1. rock-salt strontium selenide: hybrid DFT (HSE06) computed band gap 3.04 eV; vs expt.: band gap = 3.81 eV (NaCl type, single crystal, 2 K, indirect, X conduction band to Γ valence band)
2. antiperovskite Sr3SbN [Pm-3m], temperature: 300, carriers: holes, doping: 19: DFT (r2SCAN) hole deformation potential Ξh 2.8 eV, ε_inf specified in the AMSET settings 8.2, static dielectric constant used in AMSET 28.7, effective polar phonon energy 30 meV, longitudinal elastic constant cl (input to AMSET) 106 GPa
3. CsNbF6 [R-3]: r2SCAN+rVV10 mean atomic volume 17.1 Å³/atom; vs expt.: volume = 18.22 Å³/atom (diffraction)
4. zinc-blende GaP [F-43m]: DFT-PBEsol electron effective mass m* 0.30 m_0; vs expt.: electron mass = 0.25 m_e (n-type, cyclotron mass, B along [100], pulsed-field cyclotron resonance)
5. half-Heusler TiCoSb [F-43m]: PET-OMat-S+D3(BJ) (machine-learned potential) mean atomic volume 16.4 Å³/atom
6. PdO2 (palladium dioxide) [Pnnm], temperature: 300: Boltzmann equation in PET-MAD, on a structure that the potential relaxed and DFT didn't mean lattice thermal conductivity κL at room temperature (BTE, machine learning potential) 35.00 W/mK, maximum directional lattice thermal conductivity κ_lat at room temperature (BTE with MLIP force constants) 46.87 W/mK, smallest principal value of the MLIP-based BTE lattice thermal conductivity tensor at room temperature 27.62 W/mK, lattice thermal conductivity anisotropy ratio κ_max/κ_min at room temperature (BTE, machine-learned potential) 1.70, isotopically pure mean κL at room temperature (MLIP, BTE) 36.66 W/mK, phonon ⟨Γ/ω⟩ at room temperature (MLIP, BTE) 0.7 %
7. potassium thallium fluoride KTlF4 [P4/mmm]: hybrid DFT (HSE06) computed Eg (direct) 4.09 eV
8. cesium magnesium tantalum oxide CsMgTaO4 [Pna21]: DFT (r2SCAN) static εr 8.0
9. cerium platinum boride CePt4B [P6/mmm]: DFT-PBE site magnetic moment (max.) 0.65 μ_B, magnetization 0.01 T, abs(P(EF)) 0.0 %, FM stabilisation energy against the most favourable competing order -1 meV per magnetic atom
10. LiMnO4 (lithium permanganate) [Cmcm]: DFT (r2SCAN) ΔHf -1.50 eV per atom
11. CoSi3P4 [I-42m]: a learned potential, quasi-harmonic to first order, on a structure that the potential relaxed and DFT didn't MLIP-predicted CLTE at room temperature, averaged over the three axes 4.2 ×10⁻⁶ K⁻¹, linear thermal expansivity α averaged over 300–1000 K with a machine-learned force field 5.4 ×10⁻⁶ K⁻¹, average Grüneisen parameter at room temperature from a machine-learning potential 0.71, thermal pressure coefficient at room temperature from a machine-learning potential 1.39 MPa/K, lattice thermal expansion coefficient (1/a)(da/dT) at room temperature with an ML potential 6.9 ×10⁻⁶ K⁻¹, b-axis CTE at room temperature (ML potential) 6.9 ×10⁻⁶ K⁻¹
12. RbB2F7 [P1]: r2SCAN, of the electrons alone, at long wavelengths birefringence δ 0.016, index of refraction (n) 1.327
13. AlB2-type zirconium diboride [P6/mmm]: DFT (r2SCAN) DOS near EF (about ±0.2 eV) 0.094 states/eV per atom
14. V2BC [Cmcm], (010) surface: r2SCAN+rVV10 γ_surf 2.57 J/m^2
15. ZnBeSe2 [Pmc21]: DFT (r2SCAN) electron effective mass m* 0.24 m_0
16. calcium chromium oxide Ca3Cr2O6 [C2/m]: r2SCAN+U mass per unit volume 3.93 g/cm3, formation energy with respect to competing phases 102 meV per atom
17. CsCl-type PdCa [Pm-3m]: DFT-PBE bulk elastic modulus 56 GPa
18. sodium manganese phosphide NaMnP [P4/nmm]: DFT-PBE mean atomic volume 18.0 Å³/atom
19. TaTe2 [R-3m]: r2SCAN+rVV10 ΔHf -0.40 eV per atom
20. intermetallic AgCuCd [Imma], +0.75% [001] uniaxial strain: PET-OMat-S (machine-learned potential) strain energy Es 0.103 meV per atom, uniaxial stress (tension positive) 0.252 GPa
21. Ba2SbBSe5 [C2/m]: r2SCAN+rVV10 mass per unit volume 4.77 g/cm3, formation energy with respect to competing phases 27 meV per atom, cohesive energy (E_coh) 4.23 eV per atom
22. AlAs (aluminum arsenide), in the GaAs lattice: AM05 computed minimum direct energy gap 1.908 eV; vs expt.: unstrained AlAs (zincblende, F-43m): smallest direct gap = 3.03 eV (300 K, excitonic gap, photoluminescence)
23. lithium beryllium phosphide Li4BeP2 [P-4m2]: hybrid DFT (HSE06) computed Eg (direct) 2.25 eV, mass per unit volume 1.87 g/cm3, formation energy with respect to competing phases 157 meV per atom
24. KGe2N3 [Cmc21]: hybrid DFT (HSE06) computed band gap 3.25 eV
25. wolframite-type magnesium tungsten oxide [P2/c]: rev-vdW-DF2 mass per unit volume 6.80 g/cm3, formation energy with respect to competing phases -100 meV per atom; vs expt.: density = 6.89 g/cm³
26. scandium gallium sulfide ScGaS3, two-dimensional (2D) nanosheet, bilayer, 180° twist, S above subsurface S: PET-OMat-S+D3(BJ) (machine-learned potential) binding energy per unit area between the two layers 0.453 J/m^2
27. bismuth cadmium hafnium oxide Bi2CdHfO6 [R3]: DFT (r2SCAN) ΔHf -1.99 eV per atom
28. rubidium bismuth titanium oxide RbBiTi2O6 [Amm2]: DFT (r2SCAN) (remark: without LO-TO splitting) highest phonon wavenumber at q = 0 (without LO–TO splitting) 850 1/cm
29. strontium copper manganese oxide Sr2CuMnO5 [Pmmm]: r2SCAN+U mass per unit volume 5.66 g/cm3, formation energy with respect to competing phases 33 meV per atom, density of states at the Fermi level 0.03 per eV per atom
30. intermetallic SmAu4Tl2 [I4/mmm]: DFT (r2SCAN) mass per unit volume 14.49 g/cm3, density of states at the Fermi level 0.36 per eV per atom
31. AlYH3F9 [R3]: hybrid DFT (HSE06) computed band gap 10.00 eV
32. cesium thallium hafnium oxide CsTlHfO3 [Ama2]: hybrid DFT (HSE06) magnetic moment 0.00 μB per atom